{"compound": "hexagonal Ga3 In5 Mg3", "space_group": "P-62m, #189", "method": "r²SCAN", "worst-axis resistivity scaling figure of merit ρ0 × λ [×10⁻¹⁶ Ω m²]": 13.2}
{"compound": "orthorhombic Ca1 Ge2 Rh1", "space_group": "Cmcm, #63", "method": "r²SCAN", "worst-axis resistivity scaling figure of merit ρ0 × λ [×10⁻¹⁶ Ω m²]": 24.6}
{"compound": "MgSnN2", "space_group": "I-42d", "method": "PBEsol+D3(BJ)", "calculated lowest direct band-gap energy E_dir [eV]": 1.078, "observed": "MgSnN2 (alloy, Fm-3m): band gap 2.3 eV"}
{"compound": "orthorhombic magnesium borohydride", "space_group": "F222, #22", "method": "HSE", "calculated Eg^dir [eV]": 7.73, "calculated SOC-corrected band gap [eV]": 7.73}
{"compound": "triclinic silver pyrosulfate", "space_group": "P-1, #2", "method": "r²SCAN", "electron effective mass me* at 13° from the (001) normal [mₑ]": 0.55, "electron mass transverse to that direction [mₑ]": 0.49}
{"compound": "trigonal Cl6 In1 Li1 V1", "space_group": "P-31c, #163", "method": "HSE", "magnitude of the largest V magnetic moment within atomic spheres [Bohr magnetons]": 2.49}
{"compound": "monoclinic As1 In4 N1 P1 Sb1", "space_group": "Cm, #8", "system": "uniaxial [010] strain of +1.5%", "method": "PET-OMat-S+D3(BJ) (machine-learned potential)", "ΔE vs. the undeformed cell [meV/atom]": 0.715, "applied uniaxial stress (σ > 0 for tension) [GPa]": 0.669}
{"compound": "hexagonal Gd1 N3 Zn3", "space_group": "P63/mmc, #194", "method": "HSE", "calculated electronic band gap [eV]": 1.80}
{"compound": "In4Se3", "space_group": "Pnnm", "system": "interstitial H, in the growth that favours it most", "method": "r²SCAN+rVV10 with HSE06 band edges", "ΔEf(q = +1) with the Fermi energy at the VBM [eV]": 0.75, "ΔEf(q = 0) with the Fermi energy at the VBM [eV]": 1.34, "ΔEf(q = -1) with the Fermi energy at the VBM [eV]": 2.23}
{"compound": "cubic ordered Ba0.5Sr0.5Al2", "space_group": "F-43m, #216", "method": "r²SCAN", "enthalpy of formation [eV atom⁻¹]": -0.25}
{"compound": "tetragonal O1 Sb2 Sr4", "space_group": "I4mm, #107", "system": "uniaxial [001] strain of -1%", "method": "GGA-PBEsol", "V/N [Å^3/atom]": 29.6}
{"compound": "cubic Al1 Ir1 Li1 Nb1", "space_group": "F-43m, #216", "method": "r²SCAN", "ρ [g/cc]": 9.158, "average nearest-neighbor distance [angstrom]": 2.658, "a-axis lattice constant [angstrom]": 6.139, "mean bond length between the Nb site and its 8 nearest neighbours [angstrom]": 2.658}
{"compound": "wurtzite GaN", "space_group": "P63mc", "system": "C on Ga's site next to In on Ga's site", "method": "HSE", "(2+/+) CTL above the VBM [eV]": 0.43, "(2+/+) CTL below the CBM [eV]": 2.77, "(+/0) CTL above the VBM [eV]": 3.00, "(+/0) CTL below the CBM [eV]": 0.20}
{"compound": "rhombohedral ordered Hg0.5Cd0.5Te", "space_group": "R3m, #160", "system": "point defect Mg_i", "method": "r²SCAN+rVV10", "insertion voltage V_ins (one Mg atom added) [V]": -0.36, "effective volume of one added magnesium atom [Å3]": 36.9, "Δμ_tot of the cell upon incorporation of a single Mg atom [Bohr magnetons]": 0.00}
{"compound": "tetragonal Ca1 Se4 Y3", "space_group": "I4/mmm, #139", "method": "r²SCAN", "imaginary dielectric function ε2 (interband only) at 3 eV": 0.93, "imaginary dielectric function ε2 (interband only) at 5 eV": 6.8}
{"compound": "Sn2Sb2Te5", "space_group": "P-3m1", "method": "r²SCAN+rVV10", "Te 5s electron count per atom (filled states)": 1.8, "occupied Te 5s band center relative to the valence band maximum [eV]": -11.55, "Te 5p electron count per atom (filled states)": 4.3, "occupied Te 5p band center relative to the valence band maximum [eV]": -3.04}
{"compound": "triclinic C16H13ClO2S", "space_group": "P-1, #2", "system": "point defect V_C, chemical potentials from equilibrium with the compound's decomposition products, position 2i, (x, y, z) = (0.31, 0.05, 1.02)", "method": "r²SCAN+rVV10 with HSE06 band edges", "ΔEf(q = 0) with the Fermi energy at the VBM [eV]": 1.00}
{"compound": "cubic Hg1 Ir1 La4", "space_group": "F-43m, #216", "method": "r²SCAN", "enthalpy of formation [eV atom⁻¹]": -0.58}
{"compound": "cubic Ir2 Si1", "space_group": "Fm-3m, #225", "method": "r²SCAN", "net transport spin polarization along the majority-spin direction [%]": 0.00, "smallest unscreened plasma frequency for any polarisation direction [eV]": 9.12, "maximum plasma frequency over all directions [eV]": 9.12, "ρ × λ [10⁻¹⁶ Ω m²]": 5.2, "ρ0λ along the optimal transport axis [10⁻¹⁶ Ω m²]": 5.2, "highest ρλ among the transport axes [10⁻¹⁶ Ω m²]": 5.2}
{"compound": "orthorhombic Cu6 Hf1 Y1", "space_group": "Pmm2, #25", "method": "r²SCAN", "V/N [Å^3/atom]": 15.0}
{"compound": "Ca3LaFe4O12", "space_group": "Pm", "method": "r²SCAN+U", "ρ [g/cc]": 5.04}
{"compound": "tetragonal Na1 P1 Zn1", "space_group": "P4/nmm, #129", "system": "point defect Na_Zn, optimal growth conditions for forming the defect", "method": "r²SCAN with HSE06 band edges", "ΔHf (EF = E_VBM + Eg/2) [eV]": 0.18}
{"compound": "monoclinic ordered Ga0.25Al0.75N", "space_group": "C2/m, #12", "system": "-1.5% biaxial strain parallel to (001)", "method": "r²SCAN", "a-axis lattice constant [angstrom]": 9.436, "unit-cell parameter b [angstrom]": 2.844, "lattice parameter c [angstrom]": 5.039, "ρ [g/cc]": 5.142, "average nearest-neighbor distance [angstrom]": 2.002, "minimum distance from Ga to its nearest neighbors [angstrom]": 2.047}
{"compound": "orthorhombic Ag1 Ba1 P1", "space_group": "Cmcm, #63", "method": "r²SCAN+rVV10", "distance to the convex hull [meV/atom]": 94, "crystal binding energy relative to isolated atoms [eV atom⁻¹]": 3.78, "ρ [g/cc]": 5.63}
{"compound": "monoclinic Hf1 Ni1 Si2 Ta1", "space_group": "C2/m, #12", "method": "r²SCAN", "reflectivity at 450 nm [%]": 47, "reflectivity at 550 nm [%]": 48, "reflectivity at 633 nm [%]": 50, "reflectivity at 650 nm [%]": 51}
{"compound": "monoclinic S1 Se1 Te4 Zn6", "space_group": "Cm, #8", "method": "HISS+SOC", "calculated electronic band gap [eV]": 2.20}
{"compound": "monoclinic Cl6 K1 Mn2 Na1", "space_group": "C2/c, #15", "method": "r²SCAN+U+rVV10", "distance to the convex hull [meV/atom]": 87, "ρ [g/cc]": 2.28}
{"compound": "rhombohedral sodium niobate", "space_group": "R3c, #161", "method": "evGW0@r²SCAN", "calculated electronic band gap [eV]": 4.68, "observed": "NaNbO3 (orthorhombic perovskite, Pbcm): band gap 3.45 eV"}
{"compound": "Li2MnNpS4", "space_group": "P2/m", "method": "r²SCAN", "distance to the convex hull [meV/atom]": 12, "crystal binding energy relative to isolated atoms [eV atom⁻¹]": 4.37, "ρ [g/cc]": 4.71, "formation energy E_f calculated with spin–orbit coupling (SOC) [eV atom⁻¹]": -1.551}
{"compound": "orthorhombic Ru1 V4 W1", "space_group": "Cmmm, #65", "method": "HSE", "frequency of the lowest Γ-point optical mode (negative values denote imaginary frequencies) [cm-1]": 176.9}
{"compound": "monoclinic Ba3 Sr1 Zn1", "space_group": "P21/m, #11", "method": "r²SCAN", "crystal binding energy relative to isolated atoms [eV atom⁻¹]": 1.94, "ρ [g/cc]": 3.61}
{"compound": "Ba2CaF6", "space_group": "Immm", "system": "interstitial F, in the growth that favours it most", "method": "r²SCAN with HSE06 band edges", "ΔHf (EF = E_VBM + Eg/2) [eV]": -1.44}